According to r²SCAN+DMFT at 600 K with a fixed double counting, paramagnetic, Fe6Ge5 (C2/m) has a paramagnetic DMFT band gap of 0.0 eV, an equal-time local moment from DMFT of 2.059 μ_B and a long-time local moment from DMFT of 1.20 μ_B.
According to DFT-r2SCAN, La8Ir5Ag (I-4) has a single-crystal elastic constant C11 of 102 GPa, a single-crystal elastic constant C12 of 42.4 GPa, a single-crystal elastic constant C13 of 47.3 GPa, a single-crystal elastic constant C33 of 106 GPa, a single-crystal elastic constant C44 of 14.6 GPa and a single-crystal elastic constant C66 of 6.5 GPa.
According to DFT (LDA), TaO (No. 166) (at 16 GPa) has a calculated energy gap of 0.00 eV.
According to r²SCAN+rVV10, In31RuTe16S32 (No. 8) has a ΔHf of -0.58 eV atom⁻¹.
At the r²SCAN+rVV10 shifted to the HSE06 gap level, C10H16N6O6 (No. 14) shows a long-wavelength refractive index of 1.66, an optical dielectric constant of 2.75, a refractive index n (λ = 589 nm) of 1.68, a birefringence in the long-wavelength limit of 0.242, a birefringence at 589 nm of 0.258 and a reciprocal dispersive power of 43.
According to r²SCAN+rVV10, C2H4N2O4 (P-1) has an E_above_hull of 475 meV per atom, a cohesive energy of the solid of 4.26 eV atom⁻¹ and a density of 1.79 g/cc.
At the r²SCAN with HSE06 band edges level, Y on Sr's site in KSrCoH6 (F-43m) (in equilibrium with the phases into which the crystal would decompose) (remark: further charges may be stable) shows a formation energy E_f of the defect with charge +1 for a Fermi level at the top of the valence band of -2.45 eV.
At the DFT-r2SCAN level, SrAg4Au2 (Cmmm) shows a calculated energy gap of 0.00 eV.
According to DFT-r2SCAN, CrNiSi (No. 62) has an elastic shear modulus of 85 GPa.
According to DFT-r2SCAN, Mg2Pd8Sb (No. 71) has a ΔHf of -0.44 eV atom⁻¹.
According to r²SCAN shifted to the HSE06 gap, CaCuSeF (P4/nmm) has a RI at 589 nm (polarization ⊥ c) of 2.57 and a refractive index for 589 nm light polarised parallel to the c-axis of 2.41.
According to DFT-PBEsol, the hexagonal BaBr2(10-10) surface (14.6 Å thick film) has a specific surface energy of 0.23 J/m².
According to DFT-r2SCAN, Ba2VS3F2 (No. 62) (remark: without LO-TO splitting) has a top zone-centre optical mode of 526 cm^-1.
At the r²SCAN + spin-orbit coupling level, Ba2Bi2O2Se3 (No. 12) (remark: The undoped crystal's own electrons and holes change the coefficient by 10 μV/K or more up to 10¹⁸ per cm³ at 900 K, and the second set's often at heavier doping and lower temperature too. Those values hang on the gap, and on giving electrons and holes the same relaxation time. r2SCAN usually makes a gap too narrow. HSE06 gives these bands a gap of 1.42 eV) shows a ni at 600 K of 1.1e+15 cm^-3 and a ni at 900 K of 1e+17 cm^-3.
According to DFT-HSE06, Rb4KU3O12 (No. 229) has a magnitude of the largest O magnetic moment within atomic spheres of 0.14 μ_B.
According to DFT-PBEsol, CaPd2Sn (P4/mmm) has an elastic tensor component C13 of 84.30 GPa, an elastic tensor component C33 of 115.3 GPa, an elastic tensor component C44 of 27.43 GPa, a Drude plasma energy ħω_p averaged over directions of 5.632 eV, an unscreened plasma energy in the basal plane of 4.918 eV and an ωp ∥ c of 6.838 eV.
According to DFT-r2SCAN, SrLaSn6 (P4/mmm) has an unscreened free-electron (Drude) plasma energy of 6.07 eV, a smallest principal Drude plasma energy ħω_p of 5.90 eV, an energy of the lowest-lying plasmon of 13.18 eV, a localised surface plasmon Q factor (−ε1/ε2) for 633 nm light of 1.2, a total solar absorptance of an opaque surface of 22 % and a visible light transmittance of a 10 nm film of 21 %.
At the DFT-HSE06 level, Zr-site Si in monoclinic ZrO2 (No. 14) shows a (2+/4+) defect level above the top of the valence band of 0.67 eV, a (2+/4+) defect level below the bottom of the conduction band of 4.58 eV, a (0/2+) defect level above the top of the valence band of 1.30 eV, a (0/2+) defect level below the bottom of the conduction band of 3.96 eV, a (−/0) defect level above the top of the valence band of 4.62 eV and a (−/0) defect level below the bottom of the conduction band of 0.63 eV.
According to r²SCAN+U, MgCrV(PO4)2F2 (No. 2) (at T = 600 K) has a third-order anharmonic force in classically sampled thermal configurations as a percent of the harmonic force of 19, a four-phonon percentage of the total scattering rate of heat-carrying phonons of 27 and a wave-like tunneling share of κL in percent of 19.
At the r²SCAN+rVV10 level, K2MgPa2Se6 (No. 12) shows a density of states effective mass for electrons of 4.8 m₀, a Nc at 300 K of 2.6e+20 cm^-3, an energy separation to the next conduction band of the same spin of 0.07 eV, a hole DOS effective mass of 29 m₀, an effective density of states for holes at T = 300 K of 4e+21 cm^-3 and an energy separation to the next valence band of the same spin of 1.89 eV.
At the r²SCAN+rVV10 with HSE06 band edges level, antisite Ag on the In sublattice in AgInTeSe (No. 9) (Δμ at the growth limit of lowest defect ΔHf) (remark: further charges may be stable) shows a formation energy E_f of the defect with charge 0 for a Fermi level at the top of the valence band of 1.41 eV, a formation energy E_f of the defect with charge -1 for a Fermi level at the top of the valence band of 1.52 eV and a formation energy E_f of the defect with charge -2 for a Fermi level at the top of the valence band of 2.38 eV.
At the r²SCAN + spin-orbit coupling level, PbCeV2O8 (No. 119) shows a spin-orbit-induced spin splitting in the valence band of 2 meV and a spin-splitting energy ΔE (CB) of 0.00 meV.
At the r²SCAN with HSE06 band edges level, N-site S in BeCN2 (No. 119) shows a ZPL (h⁺ capture at q = 0) of 2.56 eV and a classical energy barrier for hole capture by multiphonon emission at charge 0 of 0.02 eV.
According to r²SCAN+rVV10, Rb2LiVS4 (No. 70) has a bulk modulus B0 of 19 GPa.
At the r²SCAN+U level, tapiolite-(Mn) (MnTa2O6) (at T = 600 K) shows a 50% thermal conductivity accumulation frequency of 72 cm^-1 and a 90% thermal conductivity accumulation frequency of 271 cm^-1.
According to DFT-PBEsol, Ba3Mg2Cu2As4 (No. 164) has an arithmetic mean of the Voigt and Reuss shear moduli of 36.47 GPa, a Young's modulus E in the Hill approximation of 89.44 GPa, an elastic tensor component C11 of 106.6 GPa, an elastic tensor component C12 of 33.11 GPa and an elastic tensor component C13 of 30.24 GPa.
At the DFT-r2SCAN level, the Er/InP (100) interface shows a specific interface energy γi of -3.43 J/m².
According to r²SCAN with HSE06 band edges, the Y self-interstitial in trigonal YOF (remark: further charges may be stable) has a luminescence band width at 300 K for capture of a hole by the defect with charge +2 of 0.63 eV.
According to r²SCAN+rVV10, the SrHfO3 (101)/Ru (10-10) interface (remark: this method missed its lab check) has a film-normal component of the film material's bulk static dielectric tensor of 27.9 and an electronic contribution to the film material's bulk dielectric constant along the normal of 4.11.
At the r²SCAN+U shifted to the HSE06 gap level, KV6O11 (No. 4) shows a long-wavelength refractive index of 2.75, an optical dielectric constant of 7.56, a refractive index n (λ = 589 nm) of 3.01, a birefringence in the long-wavelength limit of 0.427, a birefringence at 589 nm of 0.428 and a direct absorption onset at α = 1 μm⁻¹ of 1.65 eV.
At the DFT-r2SCAN level, LiMoO2(PO4) (No. 14) shows a principal EFG component Vzz at the Li site of -0.115 ×10²¹ V/m², a Li quadrupolar asymmetry parameter ηQ of 0.51, a magnitude of the Li quadrupole coupling constant of 0.111 MHz, a highest NQR transition frequency for Li of 0.058 MHz, a principal EFG component Vzz at the Mo site of -9.11 ×10²¹ V/m² and a Mo quadrupolar asymmetry parameter ηQ of 0.95.
At the vdW-DF3-opt2 level, MgCr2O4 (No. 63) shows a lattice constant a of 2.801 angstrom, a lattice constant b of 9.547 angstrom and a c-axis length of 9.704 angstrom. Experiment gives MgCr2O4 (Cmcm) a = 2.851, b = 9.489, c = 9.679 Å (powder, X-ray diffraction, on the paper's own axes).